DFT results

[r2SCAN+U] MgTi2O4 [P1]: mean Bader charge (Mg) = 1.75 e, mean Bader charge (Ti) = 2.01 e, mean Bader charge (O) = -1.44 e
[r2SCAN with spin–orbit coupling] CaCuScTe₃ [No. 11] (remark: The undoped crystal's own electrons and holes change the coefficient by 10 μV/K or more up to 10¹⁹ per cm³ at 600 K and up to 10²⁰ at 900 K, and the second set's often at heavier doping and lower temperature too. Those values, of which some even have their sign reversed, hang on the gap, and on giving electrons and holes the same relaxation time. r2SCAN usually makes a gap too narrow. HSE06 gives these bands a gap of 0.70 eV): undoped Seebeck coefficient (best conducting, 300 K) = 85 μV/K, undoped Seebeck coefficient (best conducting, 600 K) = 39 μV/K, undoped Seebeck coefficient (best conducting, 900 K) = 18 μV/K, undoped Seebeck coefficient (second, 300 K) = -246 μV/K, undoped Seebeck coefficient (second, 600 K) = -179 μV/K, undoped Seebeck coefficient (second, 900 K) = -148 μV/K
[r2SCAN] LiDyS₂ [No. 166]: formation energy = -2.13 eV/atom
[PBEsol] Li2BaSrBi2 [C2/m]: volume = 30.2 Å³/atom
[r2SCAN] Ti₈IrSi₂ [No. 12]: interband ε2 (0.5 eV) = 81, interband ε2 (0.75 eV) = 55, interband ε2 (1 eV) = 40, interband ε2 (1.25 eV) = 34, interband ε2 (1.5 eV) = 28, interband ε2 (2 eV) = 22
[r2SCAN] sodium zinc orthosilicate (Na₂ZnSiO₄) [No. 7]: bulk over shear modulus = 2.45, longitudinal sound speed = 6.21 km/s, transverse sound speed = 3.19 km/s, mean sound speed = 3.58 km/s, Debye temperature = 459 K, minimum lattice thermal conductivity = 1.3 W/(m K)
[r2SCAN] TaCoRu₂ [No. 123]: net magnetic moment = 0.00 μB/atom
[r2SCAN] ytterbium orthophosphate (YbPO₄) [No. 141]: volume = 11.6 Å³/atom; vs experimental value: volume 11.52 Å³/atom (diffraction)
[revPBE] perovskite samarium scandium oxide: lattice constant a = 5.833 Å, lattice constant b = 8.103 Å, lattice constant c = 5.578 Å; vs experimental value: a = 5.758, b = 7.975, c = 5.531 Å (diffraction, on the paper's own axes)
[r2SCAN+rVV10] LaCuOSe(102)/WS₂(0001) stack: work of separation = 0.440 J/m², shortest distance across = 2.36 Å, interface dipole = -0.255 eV
[r2SCAN] NiPdSi₂ [No. 11], molybdenum dissolved at low concentration (remark: it replaces Ni): heat of solution at saturation = 1.25 eV, change of volume = 6.8 Å³ per solute atom
[r2SCAN] Hf₂TiNi₂Pd₂P₄ [No. 6]: mean Bader charge (Hf) = 1.77 e, mean Bader charge (Ti) = 1.51 e, mean Bader charge (Ni) = -0.12 e, mean Bader charge (Pd) = -0.41 e, mean Bader charge (P) = -0.99 e
[HSE06] HfCoNiSi₃ [No. 160], -1% isotropic strain within the (0001) plane: volume = 14.2 Å³/atom
[r2SCAN] MgCuSn [No. 186]: electrons per atom (filled shells, Cu 3d) = 9.8, band centre from the Fermi level (filled shells, Cu 3d) = -3.26 eV, electrons per atom (filled shells, Sn 5s) = 1.7, band centre from the Fermi level (filled shells, Sn 5s) = -7.45 eV, electrons per atom (filled shells, Sn 5p) = 3.7, band centre from the Fermi level (filled shells, Sn 5p) = -2.66 eV
[r2SCAN] Cu3Au7 [C2/m]: formation energy = -0.02 eV/atom
[HSE06] Ba₃Al(BO₃)₃ [No. 148]: calculated band gap = 6.34 eV
[r2SCAN+rVV10] Sc2Te3 [P-1]: gap slope with pressure = -90.7 meV/GPa, calculated gap slope with log volume = 3.84 eV, calculated least direct gap slope with log volume = 2.48 eV, hydrostatic bulk modulus = 42.3 GPa
[r2SCAN] NiSnAs [No. 31]: unscreened plasma energy of free electrons = 4.86 eV, least unscreened plasma energy over polarisations = 3.03 eV, lowest plasmon = 17.07 eV, sunlight absorbed by an opaque piece = 39 %, daylight through a 10 nm film = 15 %, width of hyperbolic range = 0.00 eV
[SevenNet-0+D3(BJ) (machine-learned potential)] LaBiIn₂O₆ [No. 44]: lowest optical phonon at the zone centre (negative if imaginary) = -79.54 cm⁻¹
[r2SCAN] ordered SnSe₀.₂₅S₀.₇₅ [No. 6]: r2SCAN gap without the coupling = 0.88 eV; vs experimental value: SnSe0.25S0.75 (alloy, orthorhombic, Pnma): smallest direct gap 1.2 eV (film, UV-Vis transmission)
[r2SCAN+rVV10] CrB₄(101)/SrMnO₃(100) stack: shortest distance across = 1.40 Å, interface dipole = -1.31 eV
[r2SCAN+rVV10] Li₂MgSe₂ [No. 160]: volume = 20.1 Å³/atom
[r2SCAN] Sr₁₃Ir₂(010) surface [No. 2]: surface energy = 0.35 J/m2
[r2SCAN] Y₈RuCu₂ [No. 12]: log moment slope with log volume = 0.54, hydrostatic bulk modulus = 57.1 GPa